DFT results

Formula, Space group, Case, Theory, Remark, ω_max(Γ) [cm-1], experiment
Mo3SSe4Te, Cm, -, r2SCAN+D3(BJ), without LO-TO splitting, 400, -
MnRh2In, P4/mmm, biaxially strained by -1% in the (001) plane, r²SCAN, without LO-TO splitting, 249, -
Ti4ZrN4, I4/m, keeping the Hf4ZrN4 lattice, SevenNet-l3i5 (machine-learned potential), without LO-TO splitting, 464, -
Ca2PH, P4/nmm, -, PET-OMat-S (machine-learned potential), without LO-TO splitting, 1114, -
AgCdIrH6, F-43m, on the lattice of NaCdIrH6, PET-MAD-S 1.6 (machine-learned potential), without LO-TO splitting, 2110, -
Co2AgS4, Fd-3m, -, SevenNet-0 (machine-learned potential), without LO-TO splitting, 435, -
Pb4CdS3Se2, I4mm, "biaxially strained by +2.25% in the (110) plane, cell otherwise fixed", MACE-MPA-0 (machine-learned potential), without LO-TO splitting, 222, -
Sr2ZnCuAs2, P-6m2, -, PBEsol, without LO-TO splitting, 243, -
Hg2CrAl3O8, R-3m, -, PET-OMat-S (machine-learned potential), without LO-TO splitting, 709, -
VPdGa, P-62m, -, PBEsol, without LO-TO splitting, 242, -
bismuth tribromide, C2/m, biaxially strained by +0.5% in the (001) plane, r2SCAN+rVV10, without LO-TO splitting, 166, -
uranium(IV) oxide phosphate, Cmce, -, r2SCAN+U, without LO-TO splitting, 1244, -
CaZnFe(AsO4)2(O2), P-1, -, r2SCAN+U, without LO-TO splitting, 1186, -
SrAu2SiSSe3, P1, -, MACE-MPA-0 (machine-learned potential), without LO-TO splitting, 446, -
BiInSe3, R3m, -, r2SCAN+rVV10, without LO-TO splitting, 195, -
BaHf2O5, C2/m, -, r²SCAN, without LO-TO splitting, 797, -
SbTaO4, Cmc2_1, -, SevenNet-l3i5 (machine-learned potential), doubtful; without LO-TO splitting, 923, -
LaH2Br, R-3m, at 6 gigapascals, HSE06+D3, without LO-TO splitting, 1225, -
BaSr4Ti5O15, P4/mmm, -, r²SCAN, has imaginary modes; without LO-TO splitting, 777, "Ba0.2Sr0.8TiO3 (alloy, R3m): highest zone-centre phonon 541 cm⁻¹ (10 K, Raman)"
Cs3FCl2, P-3m1, -, PBEsol, doubtful: two programs disagree under PBEsol; without LO-TO splitting, 176, -
In4Al3PAs6, R3m, -, PBEsol, without LO-TO splitting, 376, -
Cs2CaCdBi2, P-4m2, -, r²SCAN, without LO-TO splitting, 180, -
isoferroplatinum (FePt3), -, "biaxially strained by +1.6% in the (001) plane, cell otherwise fixed", HSE06, not the ground state; without LO-TO splitting, 176, -
Y3Zn2Ga, P4/mmm, -, r²SCAN, without LO-TO splitting, 161, -